| formula | cell volume [Å³], experimental |
|---|---|
| Ga5Mn2 (κ, Hg5Mn2 type, P4/mbm, 14 atoms per cell) | 208.3 |
| RuI3 (R-3, hexagonal axes, 24 atoms per cell, single crystal, 300 K, single-crystal X-ray diffraction) | 759.9 |
| Gd2MgGe2 (P4/mbm, 10 atoms per cell, X-ray diffraction) | 227.5 |
| CaCO3 (calcite, R-3c, hexagonal axes, Z = 6, average of 12 structures) | 367.9 |
| Ba2V2FeHO9 (P21/m, 30 atoms per cell, 293 K, diffraction) | 409.3 |
| KNb5O13 (Pbcm, 76 atoms per cell, 150 K, diffraction) | 1020 |
| TlNiO3 (P21/c, 20 atoms per cell, diffraction) | 213.2 |
| RbLiCrO4 (P63, 14 atoms per cell, diffraction) | 236.4 |
| Cr5Si3 (hexagonal, P63/mcm, 16 atoms per cell, stabilized by carbon, nitrogen or oxygen) | 198.9 |
| HC4NCl2O2 (P43212, 80 atoms per cell, 298 K, diffraction) | 1183 |
| K2S (cubic, Fm-3m, Z = 4) | 406.2 |
| C (diamond structure, Fd-3m, 8 atoms per cell, normal conditions) | 45.38 |
| Ba2MnUO6 ((NH4)3FeF6 type, Fm-3m, 40 atoms per cell) | 618.5 |
| C8H7N3O4 (P-1, Z = 2, 296 K, diffraction) | 431.5 |
| RbSm2CuS4 (Cmcm, 32 atoms per cell, 153 K, X-ray diffraction) | 773.4 |
| KMgH3 (perovskite, Pm-3m, 5 atoms per cell) | 65.21 |
| Bi2Ru2O7 (pyrochlore, Fd-3m, Z = 8, ceramic, X-ray diffraction) | 1092 |
| LiHg3 (P63/mmc, 8 atoms per cell) | 162.4 |
| Fe3B (tetragonal Ti3P type, P42/n, Z = 8) | 319.5 |
| Cs3NiCl5 (I4/mcm, Z = 4, 293 K, X-ray diffraction) | 1238 |
| NaEuS2 (α-NaFeO2 type, R-3m, hexagonal axes, 12 atoms per cell, X-ray diffraction) | 281.8 |
| Co9S8 (pentlandite type, cubic, Fm-3m, 68 atoms per cell) | 979.7 |
| Cs2AgBiBr6 (cubic double perovskite, Fm-3m, Z = 4, 300 K, neutron powder diffraction) | 1435 |
| LaFeO3 (Pnma, 20 atoms per cell, 50 K, diffraction) | 241.9 |